First-principles data

Compound	Symmetry	Case	Method	Remark	Result	observed
melt-quenched amorphous Si0.78Zr0.22O0.706N0.863	-	-	r2SCAN+rVV10	a learned potential made the glass	material density 3.40 g/cc	-
WRuCoSi3	Pmm2	-	WC	-	electronic DOS in a window of about ±0.2 eV centered on the Fermi energy 0.434 states/eV per atom	-
C20H20CuN10O8	P-1, No. 2	-	r2SCAN+rVV10	-	ΔE_hull 353 meV atom⁻¹; atomization energy per atom 4.83 eV per atom; D_calc 1.73 g/cc	-
PbK2Br4	C2/m, No. 12	-	G0W0+BSE	-	exciton binding energy (lowest direct state) 0.726 eV; optical gap (lowest bright exciton) 3.771 eV; index of refraction n at a wavelength of 589 nm accounting for electron-hole attraction 1.990	-
Cu4Ca5	P21/c, No. 14	-	r²SCAN	-	density of states at the Fermi level 0.50 per eV per atom	-
rock-salt mercury selenide	Fm-3m, No. 225	-	r²SCAN	-	atomic volume 23.8 A^3/atom	HgSe (F-43m): volume = 27.98 Å³/atom (diffraction)
zircon dysprosium vanadate	-	geometry: r2SCAN	HISS	4f levels left out	calculated E_gap 5.20 eV	optical gap = 3.72 eV (roughly, at an unstated temperature, by diffuse reflectance, on a polycrystal)
UAg2CeO2Se2	P4mm, No. 99	-	r²SCAN	-	Se 4p contribution to N(EF) in states per eV per Se atom 0.085	-